Calculations on YAu3O3 in R-3c with DFT-r2SCAN yield a formation energy of -1.34 eV/atom. Calculations on Ag4PbP10 in R3m with DFT-r2SCAN yield a formation energy of -0.07 eV/atom. With DFT-r2SCAN, we obtain for hexagonal Al3GaAg3 in P63/m a formation energy of 0.06 eV/atom. Calculations on Ni3TeO6 in R3 with r2SCAN+U yield a formation energy of -1.26 eV/atom. As measured, Ni3TeO6 (R3) has a formation enthalpy of -1265 kJ/mol (powder, 298 K, transpiration vapour pressure).